With DFT (r2SCAN), we obtain for TiPt4 (P4/mmm) a bulk modulus B_0 of 256 GPa.
Calculations on IrPTe (No. 198) with DFT (r2SCAN) yield a bulk modulus B_0 of 168 GPa.
With MACE-MPA-0 (machine-learned potential), we obtain for MgCu₃In₂ (No. 164) a bulk modulus B_0 of 75 GPa.
With DFT (r2SCAN), we obtain for ScMgCuGa (No. 216) a bulk modulus B_0 of 82 GPa.
Calculations on Hf2NbSn (P4/mmm) with DFT (r2SCAN) yield a bulk modulus B_0 of 126 GPa.
Calculations on Ba₃GeAs₄ (No. 62) with r²SCAN+rVV10 yield a bulk modulus B_0 of 38 GPa.
Calculations on AlGeTe₃ (No. 148) with r²SCAN+rVV10 yield a bulk modulus B_0 of 29 GPa.
With PET-OMat-S (machine-learned potential), we obtain for Ti₃Ni₄Ge₄ (No. 71) a bulk modulus B_0 of 153 GPa.
Calculations on Ba₂La₂O₅ (No. 62) with DFT (r2SCAN) yield a bulk modulus B_0 of 67 GPa.
With DFT (PBEsol), we obtain for AlGa₃SbAs₃ (No. 6) a bulk modulus B_0 of 65 GPa.
With DFT (PBEsol), we obtain for Ca₂Pd₃Si (No. 166) a bulk modulus B_0 of 108 GPa.
With DFT (r2SCAN), we obtain for HfRu₄Al₃ (No. 47) a bulk modulus B_0 of 215 GPa.
With rVV10, we obtain for PbMnBr₂I₂ (No. 12) a bulk modulus B_0 of 20 GPa.
With DFT (r2SCAN), we obtain for LiCa₇Sn₄Se₁₆ (No. 12) a bulk modulus B_0 of 35 GPa.
Calculations on Sc₈Zr (No. 42) with DFT (r2SCAN) yield a bulk modulus B_0 of 58 GPa.
Calculations on Sc₆In₄AlGa (No. 139) with PET-MAD-S 1.6 (machine-learned potential) yield a bulk modulus B_0 of 60 GPa.
Calculations on Y₄Ni₄Ga (No. 12) with DFT (r2SCAN) yield a bulk modulus B_0 of 89 GPa.
Calculations on SrCaCu₄Al₂ (No. 187) with DFT (r2SCAN) yield a bulk modulus B_0 of 60 GPa.
Calculations on PdNi2AgIn2 (Cmmm) with MACE-MPA-0 (machine-learned potential) yield a bulk modulus B_0 of 88 GPa.
With r²SCAN+rVV10, we obtain for Al₄SnSe₇ (No. 7) a bulk modulus B_0 of 33 GPa.
Calculations on PbTcO3 (Fd-3m) with DFT (r2SCAN) yield a bulk modulus B_0 of 163 GPa.
Calculations on IBr3Cl4 (Pm) with PET-OMat-S+D3(BJ) (machine-learned potential) yield a bulk modulus B_0 of 10 GPa.
Calculations on rocksalt thorium monoantimonide with r²SCAN+rVV10 yield a bulk modulus B_0 of 87 GPa. Experiment gives it a bulk modulus of 84 GPa (high-pressure X-ray diffraction).
With DFT (PBEsol), we obtain for Y₃Ru₂Au (No. 123) a bulk modulus B_0 of 113 GPa.
With DFT (r2SCAN), we obtain for CaCO₃ (calcium carbonate) (No. 150) a bulk modulus B_0 of 83 GPa. Experiment gives CaCO3 (calcite, R-3c) a bulk modulus of 70 GPa (from single-crystal elastic constants).
Calculations on Mo₂Sn₃Si (No. 42) with PET-OMat-S (machine-learned potential) yield a bulk modulus B_0 of 127 GPa.
With r²SCAN+U, we obtain for LiNbO3-type LiUO₃ a bulk modulus B_0 of 92 GPa.
With DFT (r2SCAN), we obtain for Mn₂PdCuSb₂ (No. 160) a bulk modulus B_0 of 94 GPa.
With DFT (r2SCAN), we obtain for Sr₂CuTeO₆ (strontium copper tellurate) (No. 87) a bulk modulus B_0 of 133 GPa.
Calculations on La5Pd2Bi (I4/mcm) with DFT (r2SCAN) yield a bulk modulus B_0 of 50 GPa.
Calculations on double perovskite Ca₂LaNbO₆ with DFT (r2SCAN) yield a bulk modulus B_0 of 133 GPa.
Calculations on HfSc5Ru4Ga2 (I4/mmm) with PET-OMat-S (machine-learned potential) yield a bulk modulus B_0 of 118 GPa.